YPd7Sn2 (space group I4/mmm) by r2SCAN → formation energy -0.60 eV/atom
matlockite PbClF by r²SCAN+rVV10 → formation energy -2.09 eV/atom [experiment: formation enthalpy = -534.7 kJ/mol (298 K)]
Ti2Nb2Rh (space group I4/mmm) by r2SCAN → formation energy -0.36 eV/atom
Zn4PdSr (space group P-6m2) by MS-PBEl (remark: doubtful: it includes the strain energy of another functional's geometry) → formation energy -0.35 eV/atom
Pb3Y5 (space group P6_3/mcm) by PBEsol → formation energy -0.65 eV/atom [experiment: formation enthalpy = -518.4 kJ/mol (high-temperature direct synthesis calorimetry)]
AlPbSbO6 (space group P-31c) by r2SCAN → formation energy -1.85 eV/atom
Ce3Zn22 (space group I41/amd) by r2SCAN → formation energy -0.29 eV/atom
GaSrSi (space group P-6m2) by r2SCAN → formation energy -0.55 eV/atom